Computed values

Crystal; Space group; Theory; V/N [Å^3/atom]; expt.
KYSe2; R-3m, No. 166; PBEsol; 28.1; -
MoBr2Cl; Fddd, No. 70; r2SCAN+U+rVV10; 27.8; -
CsLi(N3)2; Cmcm, No. 63; r2SCAN+rVV10; 18.6; -
Li3Cd2Cl7; P-1; r2SCAN+rVV10; 21.1; -
BiIrTe; P213; PBE; 24.1; -
Pb5S2I6; C2/m; PBE; 39.0; volume 35.26 Å³/atom (diffraction)
BeHPO4·5H2O; P1; r2SCAN+rVV10; 7.7; -
KCaRh4As4; Cmmm, No. 65; r2SCAN; 19.7; -
antiperovskite Sc3BPb; -; r2SCAN; 20.5; volume 19.75 Å³/atom (diffraction)
CoMn2Cr2O8; Imm2, No. 44; r2SCAN; 10.7; -
Li2Ni3Si; P-3m1, No. 164; PBE; 10.7; -
Tl2Al2P2SbAs; Pm, No. 6; PBE; 27.5; -
Sr2NiRhO6; C2/m, No. 12; r2SCAN+U; 12.7; -
caesium selenide (Cs2Se); Fm-3m, No. 225; PBE; 51.3; -
chalcopyrite CdSiAs2; I-42d; r2SCANh; 23.8; -
manganic hydroxide (Mn(OH)3); P1, No. 1; r2SCAN+rVV10; 7.4; -